{"formula": "trigonal Cs2PtC2", "sg": "#164", "case": "iridium incorporated on the platinum sublattice, on 1 of 6 sublattice sites", "xc": "DFT-r2SCAN", "lattice constant a [Å]": 5.711, "lattice constant c [Å]": 5.210, "mean distance from the doped site to its 2 nearest neighbours [Å]": 1.966, "change in volume per atom [%]": 0.412}
{"formula": "tetragonal ordered AlP0.75As0.25", "sg": "#115", "case": "using the Ga4P3As cell parameters", "xc": "DFT-PBEsol", "remark": "without LO-TO splitting", "highest zone-center phonon frequency [cm⁻¹]": 464}
{"formula": "CrB-type CaSi", "sg": "#63", "xc": "DFT-r2SCAN", "density of states within about 0.2 eV of the Fermi level [states/eV per atom]": 0.368, "mean Fermi velocity [10⁵ m/s]": 3.831}
{"formula": "Li4BrCl3", "sg": "Pm-3m", "xc": "LAK", "volume [Å³ per atom]": 17.8}
{"formula": "monoclinic NdSBr", "sg": "#14", "xc": "r2SCAN+D4", "formation energy [eV per atom]": -2.33}
{"formula": "Li-doped SnSe (10^19.75 cm⁻³) grown at 500 °C with an anion share of 1", "xc": "HSE (33% exact exchange) defect energies in mass action", "log10 of the holes per cm³": 19.76, "log10 of the solubility per cm³": 19.19, "supersaturation [eV]": 0.159}
{"formula": "monoclinic Cs3Mn2F9", "sg": "#8", "xc": "r2SCAN+U+rVV10", "remark": "the magnetic order is undecided", "net magnetic moment [μB per atom]": 0.57}
{"formula": "Tl3BaCl5", "sg": "I4/mmm", "xc": "r2SCAN+rVV10", "density [g/cm³]": 5.84, "cohesive energy [eV/atom]": 3.55}
{"formula": "TiS2", "sg": "P21/m", "xc": "DFT-PBE", "calculated least direct gap [eV]": 0.68}
{"formula": "rock-salt MgS", "sg": "#225", "xc": "GW (G₀W₀@PBE)", "calculated smallest direct gap [eV]": 5.226}
{"formula": "orthorhombic Gd2Mg3Tl3", "sg": "#69", "xc": "DFT (LDA)", "density [g/cm³]": 8.82, "states at Fermi level [per eV per atom]": 0.55}
{"formula": "antifluorite Na2S", "sg": "#225", "case": "-0.5% biaxial strain parallel to (001)", "xc": "DFT-PBE", "static dielectric constant": 6.9, "lab value": "unstrained Na2S (Fm-3m): static permittivity = 5"}
{"formula": "MgTiB4", "sg": "P6/mmm", "case": "(11-20) surface, 7.5 Å film", "xc": "DFT (LDA)", "surface energy [J/m²]": 3.71}
{"formula": "hexagonal MnAs", "xc": "DFT-r2SCAN", "formation energy [eV per atom]": -0.45, "lab value": "formation enthalpy = -13.7 kcal/mol, or -0.297 eV/atom (298 K)"}
{"formula": "orthorhombic Hf3Os2IrGe3", "sg": "#46", "xc": "DFT-r2SCAN", "formation energy [eV per atom]": -0.75}
{"formula": "tetragonal Na21Ba5B24", "sg": "#123", "case": "wavelength: 800, thickness: 10", "xc": "DFT-r2SCAN", "least plasma energy over polarisations [eV]": 0.22, "ratio of the second-greatest to the greatest of the three principal plasma energies": 1, "reflectance at 800 nm [%]": 89, "plasmonic quality −ε1/ε2 at 800 nm": 5.43, "lightness L*": 73, "redness a*": 18}
{"formula": "cubic AgMgPdSn", "sg": "#216", "xc": "PET-OMAD-S (machine-learned potential)", "volume [Å³ per atom]": 17.4}
{"formula": "rock-salt ZrN", "sg": "Fm-3m", "xc": "PET-OMAD-S (machine-learned potential)", "shear modulus (Hill average) [GPa]": 134.1, "Young's modulus (Hill average) [GPa]": 339.1, "elastic constant C11 [GPa]": 530.4, "elastic constant C12 [GPa]": 94.75, "elastic constant C44 [GPa]": 95.86, "highest zone-centre vibration of the computed cell [cm⁻¹]": 501.6, "lab value": "shear modulus = 159 GPa (NaCl type), Young's modulus = 510 GPa (fcc), C11 = 471 GPa (295 K, neutron scattering), C12 = 88 GPa (295 K, neutron scattering), C44 = 138 GPa (rock salt)"}
{"formula": "cubic MgAl2Se4", "sg": "#227", "xc": "DFT-PBEsol", "mean electron effective mass [electron masses]": 0.36}
{"formula": "Ba2MgMoN4", "sg": "I-4", "xc": "DFT-r2SCAN", "volume [Å³ per atom]": 17.4}
{"formula": "Ti-doped MoS2 (10^15.7 cm⁻³) grown at 675 °C with an anion share of 1", "xc": "VASP (PBEsol with hybrid band edges)", "acceptor level [eV]": 0.361, "supersaturation [eV]": -0.330}
{"formula": "tetragonal Ti2CN", "sg": "#123", "xc": "DFT-r2SCAN", "density of states within about 0.2 eV of the Fermi level [states/eV per atom]": 0.302, "mean Fermi velocity [10⁵ m/s]": 6.280}
{"formula": "monoclinic InGa2AlP4", "sg": "#8", "xc": "HSE06@PBE", "calculated smallest direct gap [eV]": 2.216}
{"formula": "Ge2Si", "sg": "I4/mmm", "case": "sheet, 4 layers", "xc": "DFT (LDA)", "cleavage energy [J/m²]": 0.90}